DFT results

When RbFeTcO5 [C2/m] is calculated with r2SCAN+U, the ΔEf is -1.70 eV/atom. We ran DFT-PBE on TaRbB2O6 [#8] and found that its ΔEf is -2.58 eV/atom. We ran DFT (r2SCAN) on Ga3BeZr6 [#38] and found that its V/N is 19.3 A^3/atom. We ran DFT (r2SCAN) on Ag6Cs12F19 [#11] and found that its V/N is 23.1 A^3/atom. We ran r2SCAN, calibrated on Sn2IrCa [#63] (element: Sn) and found that its ¹¹⁹Sn isomer shift is 1.75 mm/s. When Mo2LuCsO8 [#164] is calculated with DFT (r2SCAN), the V/N is 20.9 A^3/atom. We ran DFT (r2SCAN) on HfTi2C2N [#107] (remark: without LO-TO splitting) and found that its highest-frequency Γ mode without LO–TO splitting is 692 1/cm. We ran hybrid DFT (HSE06) on HfS2 [#205] and found that its calculated band gap is 1.22 eV. Measurements on HfS2 (P-3m1) find a band gap of 2.06 eV (20 K, transmittance and thermoreflectance).